Calculations on YMn2Ga5 (space group I4/mmm) with DFT (r2SCAN) yield an E_above_hull of 54 meV per atom, a crystal binding energy relative to isolated atoms of 3.47 eV/atom, a DOS(E_F) of 0.27 per eV per atom, a γ_band of 5.12 mJ/(mol K²) and a mass density of 6.81 g/cc.

Calculations on Zr₂FeIr₂CoAl₂ (space group P4̄m2) (+1% uniaxial strain along [001]) with PBEsol+DMFT yield an electronic specific heat coefficient C_el/T of 20.312 mJ/(mol K²).

With r2SCAN+U, we obtain for olivine-type CaMnGeO₄ an isochoric heat capacity C_V at T = 50 K of 19.6 J/(mol K), an isochoric heat capacity C_V at T = 100 K of 58.8 J/(mol K), an isochoric heat capacity C_V at T = 200 K of 109.9 J/(mol K), an isochoric heat capacity C_V at T = 298 K of 135.1 J/(mol K), an isochoric heat capacity C_V at T = 600 K of 162.4 J/(mol K) and an isochoric heat capacity C_V at T = 1000 K of 170.1 J/(mol K).

Calculations on Ti₂S₃ (titanium(III) sulfide) (space group P2₁/m) with DFT (r2SCAN) yield an E_above_hull of 23 meV per atom, a crystal binding energy relative to isolated atoms of 5.26 eV/atom, a DOS(E_F) of 0.28 per eV per atom, a γ_band of 3.35 mJ/(mol K²) and a mass density of 3.56 g/cc. When Ti2S3 (hexagonal) is measured, the density is 3.56 g/cm³.

With DFT (r2SCAN), we obtain for Hf₆CuSb₂ (space group P6̄2m) an E_above_hull of 0.0 meV per atom, a crystal binding energy relative to isolated atoms of 5.70 eV/atom, a DOS(E_F) of 0.65 per eV per atom, a γ_band of 13.77 mJ/(mol K²), a mass density of 12.26 g/cc and a formation energy E_f calculated with spin–orbit coupling (SOC) of -0.463 eV/atom.

With PBEsol+DMFT, we obtain for InMoN₂ (space group R3̄m) an electronic specific heat coefficient C_el/T of 6.948 mJ/(mol K²).

With DFT (r2SCAN), we obtain for Ag₂AuSn₄ (space group C2/m) an E_above_hull of 71 meV per atom, a crystal binding energy relative to isolated atoms of 3.14 eV/atom, a DOS(E_F) of 0.36 per eV per atom, a γ_band of 5.88 mJ/(mol K²), a mass density of 8.98 g/cc and a formation energy E_f calculated with spin–orbit coupling (SOC) of 0.028 eV/atom.

With DFT (r2SCAN), we obtain for Ca2RuH6 (space group Fm-3m) a phonon contribution to the entropy (T = 50 K) of 6.3 J/(mol K), a phonon contribution to the entropy (T = 100 K) of 27.0 J/(mol K), a phonon contribution to the entropy (T = 200 K) of 71.1 J/(mol K), a phonon contribution to the entropy (T = 298 K) of 108.0 J/(mol K), a phonon contribution to the entropy (T = 600 K) of 203.4 J/(mol K) and a phonon contribution to the entropy (T = 1000 K) of 296.1 J/(mol K).

Calculations on Mg₂CoIrSn₂ (space group P4̄m2) with PBEsol+DMFT yield an electronic specific heat coefficient C_el/T of 9.150 mJ/(mol K²).

Calculations on PdS (palladium sulfide) (space group P4₂/mmc) with PET-OMAD-S (machine-learned potential) yield an isotropically averaged linear thermal expansion coefficient (TEC) at 300 K of 9.200 ppm/K, a macroscopic Grüneisen parameter at 300 K of 1.271, a heat capacity at constant pressure (300 K) of 44.40 J/(mol K) and a S at 298.15 K of 57.00 J/(mol K). In experiments on PdS (P42/m), the heat capacity is 43.64 J/(mol K) (298.15 K, adiabatic) and the standard entropy is 46 J/(mol K) (298 K).

Calculations on Zn₂TiO₄ (zinc orthotitanate) (space group P4₃22) with r2SCAN, quasi-harmonic to first order, at constant pressure, with the electrons' part, if any yield a heat capacity at constant pressure at 300 K (r2SCAN) of 139.3 J/(mol K). Measurements on Zn2TiO4 (Fd-3m) find a heat capacity of 137.3 J/(mol K) (298.15 K).

With PBEsol+DMFT, we obtain for ZrNi₂Si₂ (space group I4/mmm) an electronic specific heat coefficient C_el/T of 6.360 mJ/(mol K²).

Calculations on Fe₃RuAl₄ (space group P4/mmm) with DFT (r2SCAN) yield an E_above_hull of 101 meV per atom, a crystal binding energy relative to isolated atoms of 4.67 eV/atom, a DOS(E_F) of 0.41 per eV per atom, a γ_band of 7.76 mJ/(mol K²) and a mass density of 6.15 g/cc.

With PBEsol+DMFT, we obtain for CoPt2Pd3 (space group R32) an electronic specific heat coefficient C_el/T of 73.50 mJ/(mol K²).

Calculations on Ta₃VMn₄ (space group P4/mmm) with DFT (r2SCAN) yield an E_above_hull of 53 meV per atom, a crystal binding energy relative to isolated atoms of 5.28 eV/atom, a DOS(E_F) of 0.39 per eV per atom, a γ_band of 7.36 mJ/(mol K²), a mass density of 11.98 g/cc and a formation energy E_f calculated with spin–orbit coupling (SOC) of -0.111 eV/atom.

With DFT (r2SCAN), we obtain for CrNi₆Sn (space group P4/mmm) an E_above_hull of 30 meV per atom, a crystal binding energy relative to isolated atoms of 4.37 eV/atom, a DOS(E_F) of 0.80 per eV per atom, a γ_band of 15.12 mJ/(mol K²), a mass density of 9.25 g/cc and a formation energy E_f calculated with spin–orbit coupling (SOC) of -0.037 eV/atom.

Calculations on Mn₃B₄ (space group Immm) with DFT (r2SCAN) yield a specific heat c at T = 300 K of 0.585 J/(g K) and a C_el of 1.4 J/(mol K).

Calculations on Zn₂Ni₃SbO₈ (space group R3̄m) with r2SCAN+U yield an E_above_hull of 0.0 meV per atom, a DOS(E_F) of 0.18 per eV per atom, a γ_band of 5.9 mJ/(mol K²), a mass density of 6.15 g/cc and a formation energy E_f calculated with spin–orbit coupling (SOC) of -1.487 eV/atom.

Calculations on Ni₂Ga₂Si (space group P3̄m1) with r2SCAN+DMFT at 600 K with a fixed double counting yield a spectral weight on magnetic ions normalised to the total at the poorer edge of the DMFT energy gap, assigned 0 if there is no gap or a broad band sets it of 0.00 % and an electronic heat capacity coefficient by DMFT of 2.80 mJ/(mol K²).

Calculations on MgPbP2 (space group I-42d) with DFT (r2SCAN) yield a wavenumber of the lowest-lying optical phonon at the Brillouin zone centre (negative if imaginary) of 61.49 cm-1, an isotropically averaged linear thermal expansion coefficient (TEC) at 300 K of 4.465 ppm/K, a macroscopic Grüneisen parameter at 300 K of 0.520, a heat capacity at constant pressure (300 K) of 90.04 J/(mol K) and a S at 298.15 K of 125.00 J/(mol K).

With r2SCAN, quasi-harmonic to first order, at constant pressure, with the electrons' part, if any, we obtain for Y₅Th₃B₂₀ (space group P1) a heat capacity at constant pressure at 300 K (r2SCAN) of 465 J/(mol K).

With DFT (r2SCAN), we obtain for FeAs2 (space group Pnnm) (at 2 GPa) a wavenumber of the lowest-lying optical phonon at the Brillouin zone centre (negative if imaginary) of 135.8 cm-1, an isotropically averaged linear thermal expansion coefficient (TEC) at 300 K of 7.181 ppm/K, a macroscopic Grüneisen parameter at 300 K of 1.369, a heat capacity at constant pressure (300 K) of 67.59 J/(mol K) and a S at 298.15 K of 74.28 J/(mol K). When FeAs2 (Pnnm) at ambient pressure is measured, the heat capacity is 74.1 J/(mol K) (323 K). When FeAs2 (loellingite, Pnnm) at ambient pressure is measured, the standard entropy is 80.06 J/(mol K) (298 K).

Calculations on Mn₂Au₃ (space group I4/mmm) with DFT (r2SCAN) yield an E_above_hull of 0.0 meV per atom, a crystal binding energy relative to isolated atoms of 3.67 eV/atom, a DOS(E_F) of 0.27 per eV per atom, a γ_band of 3.15 mJ/(mol K²), a mass density of 13.97 g/cc and a formation energy E_f calculated with spin–orbit coupling (SOC) of -0.342 eV/atom.

Calculations on BaC₂O₂N₂ (barium cyanate) (space group R3̄c) with DFT (r2SCAN) yield a phonon contribution to the entropy (T = 50 K) of 15.4 J/(mol K), a phonon contribution to the entropy (T = 100 K) of 42.0 J/(mol K), a phonon contribution to the entropy (T = 200 K) of 86.1 J/(mol K), a phonon contribution to the entropy (T = 298 K) of 121.1 J/(mol K), a phonon contribution to the entropy (T = 600 K) of 203.7 J/(mol K) and a phonon contribution to the entropy (T = 1000 K) of 279.3 J/(mol K).